First-principles data

When an In-for-Ga substitution in Ga₄₀O₆₀ glass is calculated with HSE06 hybrid DFT (remark: this method missed its lab check; a learned potential made the glass; only 3 of 6 sites gave a value), the std. dev. over sites, vertical level vs. VBM, +1 → 0 is 0.17 eV and the std. dev. over sites, vertical level vs. VBM, -1 → 0 is 0.40 eV.
When rhombohedral CsGeBr₃(112̄0) in R3m (outermost layer Br, subsurface CsGeBr, from the bulk band edges) is calculated with r²SCAN+rVV10, the E_vac − E_CBM is 3.78 eV.
We ran r2SCAN meta-GGA on Mg₂SeS in R3̄m and found that its hole effective mass in the Fröhlich model is 0.90 mₑ and its m_e* (Fröhlich model) is 0.33 mₑ.
When the magnesium boride MgB₇ in Imma is calculated with r2SCAN meta-GGA, the 2p orbital population per B atom (occupied states) is 2.5 and the centroid of the occupied B 2p PDOS (E_VBM = 0) is -4.73 eV.
We ran r²SCAN, against HSE06's band edges on Cu on Si's site in BeSiAsP in Cc and found that its acceptor level above the VBM is 0.58 eV.
We ran HSE06 hybrid DFT on P-4m2 CdZnTe2(112) [zincblende (110)] on I-42d ZnSnSb2(110), fit 2 (remark: not checked against measurements) and found that its valence band lineup (CdZnTe₂ measured from ZnSnSb₂) is -0.76 eV and its conduction band lineup (CdZnTe₂ measured from ZnSnSb₂) is 0.41 eV.
We ran r2SCAN meta-GGA on intermetallic WNi in P2₁/m and found that its computed SOC-corrected band gap is 0.00 eV.
We ran r2SCAN meta-GGA on Cs2AgPbF6 in Fm-3m and found that its absorptive part of the interband relative permittivity at 0.5 eV is 0.02, its absorptive part of the interband relative permittivity at 0.75 eV is 1.7, its absorptive part of the interband relative permittivity at 1 eV is 9.0, its absorptive part of the interband relative permittivity at 1.25 eV is 4.6, its absorptive part of the interband relative permittivity at 1.5 eV is 0.02 and its absorptive part of the interband relative permittivity at 2 eV is 0.07.
We ran r2SCAN meta-GGA on the calcium scandium fluoride Ca₂ScF₇ in P2₁/c and found that its second-order elastic constant C44 is 40.5 GPa, its second-order elastic constant C55 is 42.5 GPa, its second-order elastic constant C66 is 46.5 GPa, its second-order elastic constant C15 is -6.1 GPa, its second-order elastic constant C25 is -1.3 GPa and its second-order elastic constant C35 is -2.6 GPa.
When holes in hafnium zirconium sulfide HfZr₃S₈ in R3̄m is calculated with HSE06 + SOC, the highest power factor normalised by the relaxation time at room temperature is 15 ×10¹⁰ W/(m K² s), the highest power factor normalised by the relaxation time at 600 K is 36 ×10¹⁰ W/(m K² s) and the highest power factor normalised by the relaxation time at 900 K is 63 ×10¹⁰ W/(m K² s).
When intermetallic YPd₄Zn₃ in R3̄m is calculated with r2SCAN meta-GGA, the avg. Bader charge (Y) is 1.75 e, the avg. Bader charge (Pd) is -0.71 e and the avg. Bader charge (Zn) is 0.36 e.
We ran r2SCAN meta-GGA on intermetallic MgFePd₄Ga₂ in P4/mmm and found that its first-neighbor distance r(Fe–Pd) is 2.63 Å, its first-neighbor distance r(Pd–Ga) is 2.63 Å and its first-neighbor distance r(Mg–Pd) is 2.69 Å.
Measurements on MoGe2 (Pnma) find a volume of 15.65 Å³/atom (diffraction). We ran r2SCAN meta-GGA on orthorhombic MoGe₂ and found that its cell volume per atom is 15.7 Å^3/atom.
We ran r²SCAN + SOC on orthorhombic BaCeO₃ in Pnma and found that its hole-band spin splitting is 0.00 meV, its valence-band linear Rashba/Dresselhaus spin-splitting coefficient is 0.00 eV Å, its SOC-induced conduction-band spin splitting is 0.00 meV and its conduction band spin splitting parameter α_c is 0.00 eV Å.
We ran r²SCAN+U on the magnesium iron chromium oxide Mg₃₀FeCrO₃₂ in Pmmm and found that its cell volume per atom is 9.4 Å^3/atom.
We ran PBEsol+DMFT on intermetallic Co₄Rh in I4/m and found that its long-time d-shell moment in the paramagnet (maximum over sites) is 0.845 Bohr magnetons, its largest instantaneous d-shell magnetic moment is 1.669 Bohr magnetons and its quasiparticle mass enhancement factor m*/m_b is 2.333.